Ga8PAs6Sb (space group R3m) by HSE06 → calculated smallest direct gap 0.511 eV
Ti4Co2AgIn4 (space group P2/m, no. 10) by PBEsol → volume 17 Å³ per atom
Ge2BiGaTe5 (space group Cm) by PBEsol → lowest optical phonon at the zone centre (negative if imaginary) -83.69 cm⁻¹
YCrF6 (space group R-3, no. 148), ε_biax = -4.5% in the (0001) plane by PBE0 (remark: without LO-TO splitting) → top optical phonon 636 cm⁻¹
Na2Ge3P3 (space group C2/m, no. 12) by r2SCAN → bulk modulus 34 GPa
In2MnZnF6 (space group Fm-3m, no. 225) by PBE0 → calculated widest gap near the Fermi level 4.415 eV, calculated gap between filled and empty levels 4.415 eV, largest spin moment on one atom 4.465 μB
gamma-Ge3N4 by HSE06 (remark: without LO-TO splitting) → top optical phonon 877 cm⁻¹ [experiment: highest zone-centre phonon 854 cm⁻¹ (polycrystal, Raman)]
Ba3InN (space group Pm-3m, no. 221) by TM → density of states within about 0.4 eV of the Fermi level 1.266 states/eV per atom
Bi2Fe2O7 (space group Fd-3m, no. 227) by r2SCAN+U → magnetisation 0.69 T, spin polarisation at Fermi level 100 %
InGaZnO4 (space group P2/m, no. 10), nitrogen-lithium pair (N_O–Li_Zn), alloy with ordered site occupancy by r2SCAN → transition level above valence band (+3/-1) 0.24 eV, transition level above valence band (-1/-2) 1.99 eV
Ag3NbSe2S2 (space group Cmm2, no. 35), conduction electrons by r2SCAN + spin-orbit coupling → Seebeck coefficient at 300 K (doping 1e+18 per cm³) -626 μV/K, Seebeck coefficient at 300 K (doping 1e+19 per cm³) -428 μV/K, Seebeck coefficient at 300 K (doping 1e+20 per cm³) -237 μV/K, Seebeck coefficient at 300 K (doping 1e+21 per cm³) -78 μV/K
Au6Ag5In(001) (space group Immm, no. 71), 6.1 Å thick film by HSEsol → density of states within about 0.2 eV of the Fermi level 0.292 states/eV per atom
LuPdAs (space group P-62m) by r2SCAN → interband ε2 (3 eV) 14, interband ε2 (5 eV) 9.3
HfCr4 (space group P4/nmm, no. 129), double counting: fixed, bands: r2scan, kelvin: 600 by r2SCAN+DMFT at 600 K with a fixed double counting → magnetic ions' share of the states at the poorer edge of the gap by DMFT, taken as 0 if there is no gap or a wide band sets it 0.00 %, mean lasting moment of the Cr atoms by DMFT 0.18 μB
AgMgGaSe3 (space group Cm, no. 8), magnesium monovacancy by HSE06 (remark: further charges may be stable) → transition level above valence band (-1/-2) 0.47 eV, transition level below conduction band (-1/-2) 0.83 eV
C6HF2N3O6 (space group C2, no. 5) by r2SCAN+D3(BJ) → mean electron mass 4.44 electron masses
HfMnSb2 (space group P-3m1), dilute Si solute by r2SCAN (remark: it replaces Sb) → heat of solution at saturation 1.20 eV, change of volume -10.3 Å³ per solute atom
CaFe2O4-type BaHo2O4 by r2SCAN → mean electron mass 0.63 electron masses
Au2ZrAl (space group Pmmn), (001) surface by r2SCAN (remark: perhaps lowered by a distortion) → surface energy 1.4 J/m²
MnPd7Sb2Te2 (space group I4/mmm, no. 139) by r2SCAN + spin-orbit coupling → spin magnetisation 0.21 T
C5H4CuNS (space group C2/c, no. 15) by r2SCAN+rVV10 → calculated least direct gap 1.82 eV
Sc2Rh5GeB2 (space group P4/mbm, no. 127) by r2SCAN → quadrupole coupling size (Ge) 29.5 MHz, highest NQR line (Ge) 4.91 MHz, field gradient Vzz (B) -0.47 ×10²¹ V/m², field gradient's asymmetry (B) 0.29, quadrupole coupling size (B) 0.460 MHz, highest NQR line (B) 0.233 MHz
MnPt7Ge2 (space group I4/mmm, no. 139) by r2SCAN → shear modulus 62.6 GPa, Young's modulus 171 GPa, Poisson ratio 0.36, density 16.3 g/cm³, hydrostatic bulk modulus 206 GPa, universal anisotropy index 0.55
SrScPd2Al4 (space group Amm2, no. 38) by r2SCAN → shear modulus 37.3 GPa, Young's modulus 95.5 GPa, Poisson ratio 0.28, density 4.87 g/cm³, hydrostatic bulk modulus 64.8 GPa, universal anisotropy index 1.3
Sc3SiN (space group P4/mbm, no. 127) by r2SCAN → lattice constant a 6.085 Å, lattice constant c 4.399 Å, density 3.608 g/cm³, mean distance to the nearest neighbour 2.316 Å, shortest distance between two atoms 2.184 Å
Mn2NbO3(PO4) (space group Cm, no. 8) by r2SCAN+U → elastic constant (C44) 54.9 GPa, elastic constant (C55) 44.0 GPa, elastic constant (C66) 31.5 GPa, elastic constant (C15) 6.5 GPa, elastic constant (C25) 17.8 GPa, elastic constant (C35) 7.6 GPa
RbHfF5 (space group Cmce, no. 64), fluorine self-interstitial, at the allowed chemical potentials that minimize its formation energy by r2SCAN with HSE06 band edges → formation energy with Fermi level at valence band top (charge 0) 1.96 eV, formation energy with Fermi level at valence band top (charge -1) 4.68 eV
Ga2S3 (space group Imm2), S vacancy, site 2a at 0 0 0.24 by r2SCAN with HSE06 band edges → zero phonon line (hole capture at charge -1) 2.05 eV, relaxation energy (hole capture at charge -1) 0.59 eV, mean phonon energy (hole capture at charge -1) 28 meV, lower bound on the Huang Rhys factor (hole capture at charge -1) 21.3, classical barrier to nonradiative capture (hole capture at charge -1) 0.91 eV, emission peak if radiative (hole capture at charge -1) 1.46 eV
Mn5Fe (space group C2/m, no. 12) by r2SCAN → shear modulus 53 GPa, Young's modulus 132 GPa
Fd-3m Ge(110) on I-42d CuGaSe2(110) by r2SCAN+rVV10 with HSE06 band edges (remark: this method missed its lab check) → conduction offset (film less substrate) 0.26 eV
TiMnO3 (space group R3c, no. 161) by LAK → largest spin moment on one atom 4.453 μB [experiment: ordered moment 3.9 μB (for Mn, at 2 K, by neutron diffraction)]
ZrMo2(100)/Ag2BaS2(0001) by r2SCAN+rVV10 → shortest distance across 2.42 Å, interface dipole 0.00733 eV